First-principles data

- YCoNiGa$_{2}$ [#119]: r²SCAN K$_{0}$ 110 GPa
- TmH3 [P-3c1]: r2SCAN with spin–orbit coupling (remark: The undoped crystal's own electrons and holes change the coefficient by 10 μV/K or more up to 10¹⁹ per cm³ at 300 K, up to 10²⁰ at 600 K and up to 10²⁰ at 900 K, and the second set's often at heavier doping and lower temperature too. Those values hang on the gap, and on giving electrons and holes the same relaxation time. r2SCAN can close a real gap. In the DFT code and without spin-orbit coupling, HSE06 gives these bands a gap of 0.12 eV) Seebeck coefficient S$_{a}$ of the undoped material at room temperature 0 μV K⁻¹, Seebeck coefficient S$_{a}$ of the undoped material at 600 K 1 μV K⁻¹, Seebeck coefficient S$_{a}$ of the undoped material at 900 K 3 μV K⁻¹, undoped thermopower at room temperature with ∇T along c 12 μV K⁻¹, undoped thermopower at 600 K with ∇T along c 19 μV K⁻¹, undoped thermopower at 900 K with ∇T along c 22 μV K⁻¹
- lithium orthoniobate [#217], electrons in the conduction band: r2SCAN with spin–orbit coupling Seebeck coefficient α for a doping density of 1e+18/cm³ at room temperature -636 μV K⁻¹, Seebeck coefficient α for a doping density of 1e+19/cm³ at room temperature -438 μV K⁻¹, Seebeck coefficient α for a doping density of 1e+20/cm³ at room temperature -245 μV K⁻¹, Seebeck coefficient α for a doping density of 1e+21/cm³ at room temperature -88 μV K⁻¹
- Sr$_{2}$LaGaO$_{5}$ [#69], La-on-Sr antisite, site 8g at 0.17 0 0, in the growth that favours it most: r2SCAN with HSE06 band edges (remark: further charges may be stable) formation energy for E$_{F}$ in the middle of the band gap -0.20 eV
- CeB$_{4}$O$_{6}$(OH)$_{2}$Cl [#9]: r2SCAN+U site-projected magnetic moment of Ce 0.96 μB
- Cs$_{2}$LiYbAt$_{6}$ [#225]: r2SCAN+rVV10 (remark: One compound that might be among its lowest competing phases, Yb6At13 (structure by analogy, space group P-1, with 38 atoms in its primitive cell), went uncalculated, so the energy above the hull may be too low) E_above_hull 17 meV/atom
- GaZrMoO$_{6}$ [#102]: r2SCAN+U ab-plane effective electron mass 7.0 mₑ, effective electron mass in the c direction 18 mₑ
- LaRhC$_{2}$(112) [#76], Rh-terminated, with LaRh$_{2}$ beneath: r²SCAN E$_{vac}$ − E$_{F}$ 3.02 eV
- tetradymite-type Sb$_{2}$Te$_{2}$Se: HSE computed direct gap E$_{g}$^dir 0.35 eV, computed band gap in the presence of spin-orbit coupling 0.00 eV [experiment: band gap 0.34 eV (296 K, optical transmission)]
- ScSbCo2O6 [R3]: GGA-PBEsol (remark: not the ground state) average volume per atom 10.9 A^3/atom
- Ta$_{2}$GaC MAX phase, +2.4% biaxial strain in the (0001) plane, other dimensions held: SevenNet-l3i5 (machine-learned potential) frequency of the lowest Γ-point optical mode (negative values denote imaginary frequencies) 47.27 cm^-1
- BiAl2Se4 [P4/nnc], Se monovacancy (V_{Se}), growth conditions giving the lowest defect formation energy: r2SCAN+rVV10 with HSE06 band edges formation energy for E$_{F}$ in the middle of the band gap 2.35 eV
- BiAlTeO$_{6}$ [#149], hole carriers: r2SCAN with spin–orbit coupling Seebeck coefficient α for a doping density of 1e+18/cm³ at 900 K 683 μV K⁻¹, Seebeck coefficient α for a doping density of 1e+19/cm³ at 900 K 485 μV K⁻¹, Seebeck coefficient α for a doping density of 1e+20/cm³ at 900 K 295 μV K⁻¹, Seebeck coefficient α for a doping density of 1e+21/cm³ at 900 K 145 μV K⁻¹
- La$_{3}$NiSi$_{3}$ [#12]: r²SCAN magnetic moment 0.00 Bohr magnetons per atom
- Mg$_{2}$Pd$_{8}$Zn [#123], Pt on the Pd site (site 1 of 3), 1 in 32: GGA-PBEsol density of states within about 0.4 eV of the Fermi energy 0.733 states/eV per atom
- W$_{2}$O$_{2}$Te$_{3}$Se$_{4}$Cl$_{8}$ [#9]: r2SCAN+U+rVV10 E_above_hull 0.0 meV/atom, density 4.69 g/cm3
- Na3Cd2IrO6 [C2/m]: r²SCAN absorptance averaged over the solar spectrum in the opaque limit 79 %, luminous transmittance T$_{lum}$ for a 10 nm thin film 81 %, width of the photon-energy range with hyperbolic dispersion 0.64 eV, avg. Im ε$_{inter}$ for λ from 800 to 2500 nm 4.0
- MgBeS$_{2}$ [#122], temperature: 300: r2SCAN+rVV10 c-axis lattice thermal conductivity at room temperature from the Boltzmann transport equation with r2SCAN 21.30 W/mK
- Ni(UO$_{2}$)$_{2}$(PO$_{4}$)$_{2}$·12H$_{2}$O [#2]: r2SCAN+U+rVV10 K/G 1.95, longitudinal wave velocity 4.09 km/s, transverse wave speed c$_{T}$ 2.26 km/s, average sound speed v$_{avg}$ 2.52 km/s, Θ$_{D}$ 351 K, glass limit of κ$_{lat}$ 1.1 W/mK
- Cd$_{2}$AsCl$_{2}$ [#14], H in an interstitial position, in the growth that favours it most: r2SCAN+rVV10 with HSE06 band edges charge-state +1 formation energy (E$_{F}$ at the VB maximum) 0.86 eV, charge-state -1 formation energy (E$_{F}$ at the VB maximum) 2.45 eV
- amorphous Si82Y11P7 oxide: r2SCAN+rVV10 (remark: a learned potential made the glass) density 2.512 g/cm3, Young's modulus E 62.646 GPa, average cation coordination number 4.169, mean bond distance 1.704 Å, formation energy E$_{f}$ -3.006 eV per atom
- Ti$_{2}$CN [#166]: r²SCAN number of electrons in occupied 3d states per Ti atom 2.6, occupied Ti 3d band centre relative to E$_{F}$ -3.94 eV, number of electrons in occupied 2p states per C atom 3.4, occupied C 2p band centre relative to E$_{F}$ -3.75 eV, number of electrons in occupied 2p states per N atom 4.2, occupied N 2p band centre relative to E$_{F}$ -5.09 eV
- LaSe (100) (Fm$\bar{3}$m)/Ag$_{3}$Sn (001) (Pmmn) interface: r2SCAN+rVV10 separation work 1.33 J/m^2, minimum distance across the interface d$_{min}$ 3.20 Å, contact potential -2.17 eV
- Mg3SiO4F2 [Pnma], at 600 K: r²SCAN phonon thermal conductivity 4.7 W/mK, κ$_{L}$ (isotopically pure) 4.8 W/mK, phonon thermal conductivity for a grain size of 100 nm 4.0 W/mK, lattice thermal diffusivity (D$_{lat}$) 1.3 mm²/s, constant-volume heat capacity 3.55 MJ/(m³ K), C$_{v}$-weighted anharmonic phonon linewidth as % of frequency 3.0
- Eu$_{2}$F$_{5}$ [#15]: r²SCAN average Bader volume of Eu 15.7 Å^3, average Bader volume of F 14.0 Å^3
- La$_{4}$N$_{2}$Te$_{2}$Se [#12], electrons in the conduction band: r2SCAN with spin–orbit coupling (remark: The undoped crystal's own electrons and holes change the coefficient by 10 μV/K or more up to 10¹⁸ per cm³ at 900 K, and the second set's often at heavier doping and lower temperature too. Those values hang on the gap, and on giving electrons and holes the same relaxation time. r2SCAN usually makes a gap too narrow. HSE06 gives these bands a gap of 1.21 eV) maximum PF/τ at room temperature 11 ×10¹⁰ W/(m K² s), maximum PF/τ at 600 K 20 ×10¹⁰ W/(m K² s), maximum PF/τ at 900 K 25 ×10¹⁰ W/(m K² s)
- Cu$_{2}$InGaS$_{4}$ [#121]: r²SCAN Fröhlich α (electrons) 0.244, e⁻ polaron binding energy 8.5 meV, effective mass of the electron polaron 0.14 mₑ, Fröhlich polaron coupling constant for holes 0.558, E$_{b}$ (hole polaron) 20 meV, effective mass of the hole polaron 0.77 mₑ
- δ-Cu$_{7}$In$_{3}$: r²SCAN σ$_{abs}$/V for a small spherical nanoparticle in water at λ = 400–700 nm 13 μm²/μm³, σ$_{abs}$/V for a small spherical nanoparticle in water at λ = 700–1350 nm 3.9 μm²/μm³
- MgPt$_{7}$Bi$_{2}$P$_{2}$ [#139]: r²SCAN number of electrons in occupied 5d states per Pt atom 9.0, occupied Pt 5d band centre relative to E$_{F}$ -3.45 eV, number of electrons in occupied 6s states per Bi atom 1.9, occupied Bi 6s band centre relative to E$_{F}$ -10.99 eV, number of electrons in occupied 6p states per Bi atom 3.0, occupied Bi 6p band centre relative to E$_{F}$ -3.47 eV
- Cs2KVI6 [C2/m]: HSE max. abs. magnetic moment per V atom (within atomic spheres) 1.97 μB
- Tl$_{4}$Se$_{2}$S [#63]: r2SCAN+rVV10 EFG tensor eigenvalue V$_{zz}$ for Se 24.6 ×10²¹ V/m², EFG asymmetry parameter η at the Se site 0.32, EFG tensor eigenvalue V$_{zz}$ for S -10.5 ×10²¹ V/m², EFG asymmetry parameter η at the S site 0.95, S quadrupolar coupling constant C$_{Q}$ (absolute value) 17.5 MHz, S NQR frequency ν$_{NQR}$ (highest line) 10.0 MHz
- Ca2Tc3O8 [C2/m]: r²SCAN average volume per atom 12.6 A^3/atom